We ran hybrid DFT (HSE06) on F-43m ZnTe(100) on I-42d ZnSnSb2(100), fit 3 (remark: not checked against measurements) and found that its valence offset (film less substrate) is -0.52 eV and its conduction offset (film less substrate) is 1.16 eV.
We ran hybrid DFT (HSE06) on CsNdGeI$_{6}$ in No. 149 (remark: 4f levels left out) and found that its theoretical band gap is 3.5 eV.
We ran r2SCAN+rVV10 on FrScPo2 in P63/mmc and found that its electron mass (in the ab plane) is 0.57 m_e and its electron mass (along c) is 0.79 m_e.
When RuCuTi$_{2}$ in No. 225 is calculated with SCAN, the volume is 14 Å³/atom.
We ran r2SCAN+rVV10 with HSE06 band edges on a F$\bar{4}$3m CdTe(110)/P$\bar{4}$m2 InGaP$_{2}$(112) [zincblende (110)] stack and found that its valence offset (film less substrate) is -0.0466 eV and its conduction offset (film less substrate) is -0.536 eV.
When CsRu(PO$_{4}$)$_{2}$ in No. 147 is calculated with DFT (r2SCAN), the electron effective mass is 2.50 m_e.
When the 119Sn Mössbauer spectrum of HfSnS4 in P2/m is calculated with r2SCAN+rVV10, the isomer shift against CaSnO3 or SnO2 (Sn) is 1.08 mm/s, the quadrupole splitting (Sn) is -0.47 mm/s, the field gradient Vzz (Sn) is 5.71 ×10²¹ V/m² and the field gradient's asymmetry (Sn) is 0.11.
We ran r2SCAN+rVV10 on amorphous 79.3ZnO·11.5In$_{2}$O$_{3}$·3.4Ga$_{2}$O$_{3}$·5.7SiO$_{2}$ (remark: a learned potential made the glass) and found that its density is 5.65 g/cm³.
We ran r2SCAN with spin–orbit coupling on MnFe$_{4}$Al$_{3}$ in No. 123 and found that its spin magnetisation is 0.44 T.
We ran DFT (r2SCAN) on K3GeO3(NH2) in P-1 and found that its elastic constant (C24) is -10.8 GPa, its elastic constant (C25) is -1.8 GPa, its elastic constant (C26) is -0.3 GPa, its elastic constant (C34) is -7.3 GPa, its elastic constant (C35) is -0.6 GPa and its elastic constant (C36) is 3.4 GPa.
When the (110) surface of YCu2O4 in C2/c (ending in half a plane of Cu over YO, from the bulk band edges) is calculated with DFT (r2SCAN), the surface ionization energy is 5.4 eV.
We ran DFT (r2SCAN) on ScAlO$_{3}$ perovskite and found that its field gradient Vzz (Sc) is -4.03 ×10²¹ V/m², its field gradient's asymmetry (Sc) is 0.65, its quadrupole coupling size (Sc) is 21.4 MHz, its highest NQR line (Sc) is 4.38 MHz, its field gradient Vzz (Al) is -0.62 ×10²¹ V/m² and its field gradient's asymmetry (Al) is 0.44.
When BaMnO3 in P63cm is calculated with r2SCAN+U, the mean on site force constant (Ba) is 82 N/m, the mean on site force constant (Mn) is 478 N/m and the mean on site force constant (O) is 193 N/m.
In the lab, Ba2MgWO6 (Fm-3m) shows a volume of 13.32 Å³/atom (diffraction). We ran B3LYP on double perovskite Ba$_{2}$MgWO$_{6}$ in No. 225 and found that its volume is 14 Å³/atom.
We ran r2SCAN+rVV10 with HSE06 band edges on In on Cd's site in Cd3BeSe4 in P-43m (in the growth that favours it most) and found that its formation energy with Fermi level at valence band top (charge +1) is -1.30 eV, its formation energy with Fermi level at valence band top (charge 0) is 0.80 eV and its formation energy with Fermi level at valence band top (charge -1) is 3.32 eV.
When KTlTe in No. 62 is calculated with r2SCAN+rVV10, the energy above hull is 0.0 meV/atom, the cohesive energy is 2.71 eV/atom, the density is 5.70 g/cm³ and the formation energy with spin-orbit coupling is -0.750 eV/atom.
When Au(111)/zircon-structured YPO$_{4}$(100) is calculated with r2SCAN+rVV10 with HSE06 band edges, the electron barrier is 4.15 eV.
When Ta$_{4}$Mo$_{3}$ in No. 191 is calculated with PBEsol+DMFT, the largest lasting moment of a d shell in the paramagnet is 0.068 μB, the largest instantaneous moment of a d shell is 1.743 μB and the mass enhancement of the quasiparticles is 1.031.
When CoRhAs$_{2}$ in No. 11 is calculated with DFT (r2SCAN), the elastic constant (C46) is -10.0 GPa.
We ran r2SCAN+U+rVV10 shifted to the HSE06 gap on FePdCl$_{6}$ in No. 15 and found that its refractive index at long wavelengths is 2.25, its electronic permittivity is 5.07, its refractive index at 589 nm is 2.47, its birefringence at long wavelengths is 0.165, its birefringence at 589 nm is 0.254 and its onset of direct absorption at 1 per μm is 1.91 eV.
We ran DFT (r2SCAN) on V$_{2}$IrC in No. 194 and found that its bulk modulus is 293 GPa.
When Sc2CuAl3 in R-3m is calculated with DFT (r2SCAN), the highest mode slope is 7.1 cm-1/GPa, the highest mode Gruneisen parameter is 1.58, the least Gruneisen parameter of modes from 50 cm-1 is 1.24 and the bulk modulus is 100 GPa.
We ran hybrid DFT (HSE06) on the oxygen vacancy (V$_{O}$) in RbTmP$_{4}$O$_{12}$ in No. 14 (site 4e at 0.16 0.71 0.1) (remark: 4f levels left out) and found that its transition level above valence band (-1/-2) is 6.67 eV and its transition level below conduction band (-1/-2) is 0.91 eV.
When LuAgO in No. 129 is calculated with MACE-MPA-0 (machine-learned potential), the lowest optical phonon at the zone centre (negative if imaginary) is 46.84 cm⁻¹.
When hole transport in Ba$_{4}$O$_{3}$ in No. 215 is calculated with HSE06 with spin–orbit coupling, the Seebeck coefficient at 600 K (doping 1e+18 per cm³) is 8 μV/K, the Seebeck coefficient at 600 K (doping 1e+19 per cm³) is 383 μV/K, the Seebeck coefficient at 600 K (doping 1e+20 per cm³) is 252 μV/K and the Seebeck coefficient at 600 K (doping 1e+21 per cm³) is 103 μV/K.
When La$_{9}$Ru$_{4}$In$_{5}$ in No. 139 is calculated with DFT (r2SCAN) (remark: has imaginary modes; without LO-TO splitting), the highest zone-center phonon is 180 cm-1.
When ordered Sn$_{0.5}$Ge$_{0.5}$Te in No. 160 is calculated with r2SCAN+rVV10, the electron effective mass is 0.21 m_e.
We ran DFT (r2SCAN) on Sr$_{4}$PBiO in No. 107 and found that its volume is 30 Å³/atom.
As measured, YbPd2Sn (Fm-3m) has a volume of 17.60 Å³/atom (diffraction). When YbPd2Sn in Fm-3m is calculated with DFT (r2SCAN), the volume is 19 Å³/atom.
We ran hybrid DFT (HSE06) on a bismuth-on-magnesium antisite (Bi$_{Mg}$) in Bi$_{2}$Mg$_{4}$O$_{9}$ in No. 165 (site 4d at 1/3 2/3 0.02) (remark: further charges may be stable) and found that its transition level above valence band (+3/+2) is 1.51 eV, its transition level below conduction band (+3/+2) is 1.34 eV, its transition level above valence band (+2/+1) is 1.65 eV, its transition level below conduction band (+2/+1) is 1.20 eV, its transition level above valence band (+1/0) is 2.81 eV and its transition level below conduction band (+1/0) is 0.04 eV.
When ordered PbSnS$_{1.5}$Se$_{0.5}$ in No. 166 is calculated with MACE-MPA-0 (machine-learned potential), the lowest optical phonon at the zone centre (negative if imaginary) is 13.29 cm⁻¹.
We ran DFT (PBEsol) on HfMoGe in No. 62 (+1.5% biaxial strain in the (100) plane) and found that its volume is 17 Å³/atom.